compound & space group & case & functional & remark & result & measured \\
\hline
tetragonal Ga$_5$P$_3$As$_2$ & No. 119 & - & GGA-PBEsol & without LO-TO splitting & highest-frequency Γ mode without LO–TO splitting 370 1/cm & - \\
orthorhombic Cu$_3$Ni & No. 44 & - & r²SCAN & - & partial DOS of Ni 3d states at E$_F$ per eV and Ni atom 0.93; partial DOS of Cu 3d states at E$_F$ per eV and Cu atom 0.13 & - \\
Bi-I & - & +1% isotropic strain within the (10$\bar{1}$0) plane & r²SCAN & - & calculated E$_g$ 0.0 eV & unstrained Bi (R-3m): smallest direct gap = 0.01 eV (semimetal, gap at L point, approximate) \\
A15 GaMo$_3$ & - & - & r²SCAN & - & average volume per atom 15 Å3/atom & volume = 15.05 Å³/atom (2 K, diffraction) \\
rhombohedral Ga$_2$Au$_4$CuSr & No. 166 & - & r²SCAN & - & C$_{abs}$/V of a small sphere in water (400–700 nm) 22 μm²/μm³; C$_{abs}$/V of a small sphere in water (700–1350 nm) 2.7 μm²/μm³ & - \\
CaAu$_5$ on 6H-SiC(000$\bar{1}$) & - & - & r²SCAN & - & interface energy 1.37 J/m² & - \\
monoclinic C$_{14}$H$_{22}$O$_2$ & No. 4 & - & HSE & - & calculated E$_g$ 5.5 eV & - \\
trigonal Bi$_2$AsSe$_3$ & No. 164 & - & r²SCAN+D4 & - & average volume per atom 28 Å3/atom & - \\
tetragonal BeZnTe$_2$ & No. 122 & - & time-dependent r²SCAN & - & position of the main maximum of −Im(1/ε) in TD-DFT 16.2 eV & - \\
brannerite-type ZnV2O6 & C2/m & - & r²SCAN & - & nearest-neighbour V–O distance 1.66 angstrom; nearest-neighbour Zn–O distance 1.96 angstrom & - \\
Ba3CaPdO6 & R-3c & (02-21) surface, ending in O over O and Ba, from the bulk band edges & r²SCAN & - & surface electron affinity 2.1 eV & - \\
Ti6Co7Al16 & Fm-3m & - & r²SCAN & - & ΔE$_f$ -0.5 eV atom⁻¹ & - \\